Q: What does r2SCAN give for Ti4Fe3Cu (P4/mmm)?
A: The wavelength (dip in reflectance) is 470 nm and the reflectance (dip in reflectance) is 48 %.

Q: What does r2SCAN give for Y3Ir3Ga (Cmcm)?
A: The resistivity times mean free path along worst axis is 44.0 ×10⁻¹⁶ Ω m².

Task: estimate the r2SCAN result for NaLi2BeF6 (C2/c).
Answer: volume 12.2 Å³/atom

Task: estimate the r²SCAN+rVV10 result for La3YSb4 (Cmmm).
Answer: shear modulus 34.7 GPa, Young's modulus 86.9 GPa, Poisson ratio 0.25, density 6.15 g/cm³, hydrostatic bulk modulus 58.9 GPa and universal anisotropy index 1.4

Task: estimate the r²SCAN + SOC result for holes in the valence band of N3ScY2 (P-3m1, No. 164) (remark: The undoped crystal's own electrons and holes change the coefficient by 10 μV/K or more up to 10¹⁹ per cm³ at 600 K and up to 10¹⁹ at 900 K, and the second set's often at heavier doping and lower temperature too. Those values, of which some even have their sign reversed, hang on the gap, and on giving electrons and holes the same relaxation time. r2SCAN usually makes a gap too narrow. HSE06 gives these bands a gap of 0.98 eV).
Answer: Seebeck coefficient at 600 K (doping 1e+18 per cm³) 164 μV/K, Seebeck coefficient at 600 K (doping 1e+19 per cm³) 398 μV/K, Seebeck coefficient at 600 K (doping 1e+20 per cm³) 222 μV/K and Seebeck coefficient at 600 K (doping 1e+21 per cm³) 82 μV/K

Q: What does PBEsol give for MoNbTaW (P4222, No. 93)?
A: The calculated band gap is 0.00 eV.

Task: estimate the HSE06 result for Ni2Se2Tl (I4/mmm, No. 139).
Answer: sizes of the largest moments within atomic spheres (Ni) 0.85 μB

Task: estimate the r2SCAN result for Cu6Y2Zn (P-3m1, No. 164).
Answer: shear modulus 26.4 GPa, Young's modulus 73.0 GPa, Poisson ratio 0.38, density 7.31 g/cm³, hydrostatic bulk modulus 102 GPa and universal anisotropy index 2.6

Task: estimate the r²SCAN with HSE06 band edges result for P_S in arsenopyrite (iron arsenic sulfide).
Answer: zero phonon line (electron capture at charge 0) 0.73 eV, relaxation energy (electron capture at charge 0) 0.16 eV, mean phonon energy (electron capture at charge 0) 43 meV, lower bound on the Huang Rhys factor (electron capture at charge 0) 3.7, classical barrier to nonradiative capture (electron capture at charge 0) 0.53 eV and emission peak if radiative (electron capture at charge 0) 0.58 eV

Q: What does r²SCAN+rVV10 with HSE06 band edges give for F_Se in CdSe4Zn3 (Amm2, No. 38) (Wyckoff 2b, (x, y, z) = (0.5, 0, 0.86))?
A: The transition level above valence band (+1/-1) is 1.59 eV and the transition level below conduction band (+1/-1) is 0.44 eV.

Task: estimate the r2SCAN result for GaNd3NiSe7 (P63, No. 173).
Answer: volume 24.8 Å³/atom

Q: What does HSE06 give for a (001)-oriented As2CuO8Sr2 surface (C2/m, No. 12) (top layer O, then O and Sr, from the bulk band edges)?
A: The surface ionization energy is 7.58 eV.

Task: estimate the r²SCAN+rVV10 and r²SCAN result for Ba3PSb (P21/c, No. 14).
Answer: electron Frohlich coupling 1.72, electron polaron binding 38 meV, electron polaron mass 1.5 m_e and mean longitudinal polar phonon 21 meV

Q: What does r²SCAN with HSE06 band edges give for F_i in CaF4Zn (I41/a, No. 88) (remark: further charges may be stable)?
A: The zero phonon line (electron capture at charge 0) is 4.87 eV, the relaxation energy (electron capture at charge 0) is 3.09 eV, the mean phonon energy (electron capture at charge 0) is 51 meV, the classical barrier to nonradiative capture (electron capture at charge 0) is 0.26 eV, the emission peak if radiative (electron capture at charge 0) is 1.78 eV and the emission width at 300 K (electron capture at charge 0) is 1.08 eV.

Q: What does r²SCAN+rVV10 shifted to the HSE06 gap give for Br2Ca2O5Ti2 (I4/mmm, No. 139)?
A: The onset of direct absorption at 1 per μm is 3.97 eV, the calculated onset above band gap is 0.28 eV, the onset of direct absorption at 10 per μm is 4.49 eV, the direct absorption at 589 nm is 0.00 per μm and the efficiency of an ideal solar cell 0.5 μm thick by direct absorption is 0.2 %.

Task: estimate the r2SCAN result for La5Sn3 (P63/mcm, No. 193).
Answer: Curie temperature 304 K, mean field temperature 459 K, Curie Weiss temperature 415 K and magnon bandwidth 901 meV

Q: What does r2SCAN give for MgPt3(SO4)6 (R3)?
A: The field gradient Vzz (Mg) is -0.79 ×10²¹ V/m², the field gradient's asymmetry (Mg) is 0.00, the quadrupole coupling size (Mg) is 3.82 MHz and the highest NQR line (Mg) is 1.15 MHz.

Task: estimate the r2SCAN result for In2S3 (P21/m).
Answer: electron mass (at 5° from the normal to the ab plane) 0.20 m_e, electron mass (along b) 0.23 m_e and electron mass (at 5° from a) 0.26 m_e

Task: estimate the the RPA on formation and cohesion (on r²SCAN's orbitals) result for IInO3Sr2 (P4/nmm, No. 129).
Answer: cohesive energy by the RPA 4.42 eV per atom and formation energy by the RPA -2.41 eV per atom

Task: estimate the LDA result for Cs3I5In2 (C2/m, No. 12).
Answer: volume 46.0 Å³/atom

Task: estimate the r2SCAN result for TaRuAs (F-43m) (at 300 K).
Answer: median free path (heat carriers) 59 nm, median speed (heat carriers) 2.6 km/s and median lifetime (heat carriers) 20 ps

Q: What does r2SCAN give for Co2Pd9Pt (P4/mmm, No. 123)?
A: The states at the Fermi level is 0.99 per eV per atom.

Experiment gives KNb3O8 (Cmcm) a volume of 14.91 Å³/atom (diffraction).
Q: What does LAK give for KNb3O8 (Cmcm)?
A: The volume is 15.2 Å³/atom.

Task: estimate the HSE06 result for holes in the valence band of HoK3O8V2 (P-3m1, No. 164).
Answer: highest power factor over relaxation time (300 K) 25 ×10¹⁰ W/(m K² s), highest power factor over relaxation time (600 K) 33 ×10¹⁰ W/(m K² s) and highest power factor over relaxation time (900 K) 34 ×10¹⁰ W/(m K² s)